Simulation summary

| formula | symmetry | case | functional | remark | result | experiment |
|---|---|---|---|---|---|---|
| gamma-eucryptite (AlLiO4Si) | - | T/K = 300 | DFT-r2SCAN | - | frequency at 50% cumulative lattice thermal conductivity 69 cm-1; frequency at 90% cumulative lattice thermal conductivity 194 cm-1 | - |
| YTi2InC | P4/mmm | - | SOGGA | - | lowest optical phonon frequency at Γ (imaginary shown as negative) 87.74 cm-1 | - |
| GeS2 | Ibam | - | rev-vdW-DF2 | - | magnetic moment 0.00 μB/atom | - |
| copper nickel oxide CuNiO2 | P6_3/mmc | - | r²SCAN+U | - | μ_Cu -0.17 μB; μ_Ni 1.30 μB; μ_O -0.09 μB | - |
| Hf4Cu3Bi | Cmcm | no spin | DFT-r2SCAN | - | atomic volume 19.8 A^3/atom | - |
| Zr6FeAg2 | P-62m | - | DFT-r2SCAN | - | mean atoms-in-molecules (AIM) basin volume for Zr 18.7 Å³; mean atoms-in-molecules (AIM) basin volume for Fe 20.0 Å³; mean atoms-in-molecules (AIM) basin volume for Ag 25.8 Å³ | - |
| cubic CaO3Si perovskite | - | - | WC | - | atomic volume 9.2 A^3/atom | CaO3Si (P-1): volume 13.23 Å³/atom (diffraction) |
| Sc6NiSe2 | P-62m | - | DFT-r2SCAN | - | elastic constant C11 125 GPa; elastic constant C12 71.4 GPa; elastic constant C13 51.0 GPa; elastic constant C33 133 GPa; elastic constant C44 63.8 GPa | - |
| CaCrF6 | Fm-3m | - | r²SCAN+U shifted to the HSE06 gap | - | static refractive index n(0) 1.47; optical dielectric constant 2.15; refractive index at a wavelength of 589 nm 1.49; V-number 29; photon energy at which the direct absorption coefficient reaches 1 μm⁻¹ 3.33 eV; computed energy difference ΔE (absorption onset minus band gap) 0.17 eV | - |
| MoPt2Cu | P4/mmm | - | AM05 | doubtful: it includes the strain energy of another functional's geometry | formation energy per atom -0.30 eV atom⁻¹ | - |
| ScZr4Se8 | R-3m | neutral Zr-on-Se antisite (4-fold site), 26-atom cell | DFT (LDA) | - | mean density of states in a window of roughly ±0.4 eV centred on EF 0.507 states/eV per atom | - |
| barium ruthenium oxide Ba3RuO5 | P2_1/m | - | DFT-r2SCAN | - | calculated density 6.55 g cm⁻³; ΔE vs. competing phases 13 meV/atom; atomisation energy per atom 5.34 eV atom⁻¹; density of states at the Fermi level 0.26 per eV per atom | - |